intermetallic YNbSn (space group #129) was studied in r2SCAN, where its absorption cross section per unit volume of a small sphere in water from 400 to 700 nm equals 14 μm²/μm³ and its absorption cross section per unit volume of a small sphere in water from 700 to 1350 nm equals 4.6 μm²/μm³.
Within r2SCAN, Ta3AsS3 (space group #176) is found to have a ρλ along the worst axis of 97.4 ×10⁻¹⁶ Ω m².
Within PBEsol+DMFT at 600 K with a fixed double counting, paramagnetic, intermetallic LiFeRh4Ga6 (space group #12) (double counting: fixed, bands: pbesol, kelvin: 600) is found to have an E_g (DMFT, paramagnetic) of 0.0 eV, a DFT+DMFT mass enhancement factor of 1.70, a Sommerfeld constant per formula unit calculated within DMFT of 19.9 mJ/(mol K²), a maximum single-axis long-lived local moment of the paramagnetic phase from DMFT of 0.99 Bohr magnetons and a largest DMFT instantaneous on-site magnetic moment (z component) of 1.95 Bohr magnetons.
Within r2SCAN, ordered Zr0.5Ti1.5As (space group #107) is found to have a B_0 of 143 GPa.
BeSeO3·H2O (space group #19) was studied in r2SCAN, where its ratio of bulk to shear moduli (K/G) equals 1.08, its longitudinal sound velocity v_L equals 4.46 km s⁻¹, its transverse sound velocity equals 2.87 km s⁻¹, its mean acoustic wave velocity equals 3.15 km s⁻¹, its Debye temperature equals 432 K and its minimum phonon thermal conductivity equals 1.2 W/m-K.
C9H6O7Sr (space group P-1) was studied in r2SCAN+rVV10, where its B_0 equals 26 GPa.
Within r2SCAN, intermetallic Fe3Co (space group #123) is found to have a volume of 11.4 Å³ per atom.
Within HSE06, CrSi2 (space group Fddd) (remark: without LO-TO splitting) is found to have an ω_max(Γ) of 529 cm^-1. In the lab, CrSi2 (P6422) shows a highest zone-centre phonon of 456 cm⁻¹ (single crystal, 295 K, circularly polarised Raman).
Na(110)/brookite-structured TiO2(001) was studied in r2SCAN+rVV10, where its interfacial spacing d equals 1.51 angstrom.
Within r2SCAN, intermetallic BaPd2Ag (space group #166) is found to have a formation energy of -0.41 eV/atom.
Within DD-RSH-CAM, a missing zinc atom (v_Zn) in zinc gallium aluminum selenide Zn3GaAlSe6 (space group #146) is found to have an ε(-2/-1) − E_v of 1.86 eV and an E_c − ε(-2/-1) of 1.26 eV.
SrGa2B2O7 (space group #63) was studied in r2SCAN, where its B equals 89.5 GPa.
Within HSE06, InGaBP3 (space group P3m1) (-2% uniaxial strain along [0001]) is found to have a calculated electronic band gap of 0.86 eV.
Y3ScO (space group Pm-3m) was studied in r2SCAN, where its G equals 37.3 GPa, its elastic modulus (E) equals 94.2 GPa, its Poisson ratio (ν) equals 0.26, its theoretical density equals 4.64 g/cm3, its B equals 65.8 GPa and its universal anisotropic index equals 1.2.
CuInSi2O6 (space group R3) (+0.5% biaxial strain in the (0001) plane) was studied in PBEsol, where its calculated electronic band gap equals 0.24 eV.
Cr(NH3)2HP2O7·3H2O (space group #2) was studied in r2SCAN+U+rVV10, where its electric field gradient V_zz at Cr equals -2.65 ×10²¹ V/m², its Cr quadrupolar asymmetry parameter η_Q equals 0.83, its absolute value of eQV_zz/h at the chromium nucleus equals 9.61 MHz and its highest-frequency Cr NQR line equals 5.33 MHz.